Experimental results

Experiments find that YSi2 (P6/mmm, Z = 1, diffraction) has a unit cell volume of 52.59 Å³.